Computed values

HSE06 gives Rb3WH7 [Fmm2] a computed energy band gap of 2.73 eV.
HSE06 + SOC gives conduction electrons in Mg$_{3}$SrSi$_{2}$ [No. 12] a thermopower at 900 K for a doping level of 1e+18 cm⁻³ of 39 μV/K, a thermopower at 900 K for a doping level of 1e+19 cm⁻³ of 39 μV/K, a thermopower at 900 K for a doping level of 1e+20 cm⁻³ of 40 μV/K and a thermopower at 900 K for a doping level of 1e+21 cm⁻³ of 60 μV/K.
r2SCAN gives Nb$_{12}$O$_{29}$ [No. 12] ((100) in-plane biaxial strain of +1.6%) a lattice parameter a of 20.69 Å, a b lattice parameter of 3.877 Å, a lattice parameter c of 16.02 Å, a mass per unit volume of 4.477 g cm⁻³, a ⟨d$_{NN}$⟩ of 1.874 Å and a smallest first-neighbour distance of oxygen of 1.755 Å. When Nb12O29 (C2/m) is measured, a = 20.717 Å (diffraction, on the paper's own axes).
PET-OMat-S (machine-learned potential) gives MoCrNbTaC$_{2}$ [No. 156] ((1,1) superlattice) an E$_{f}$ of -0.30 eV per atom.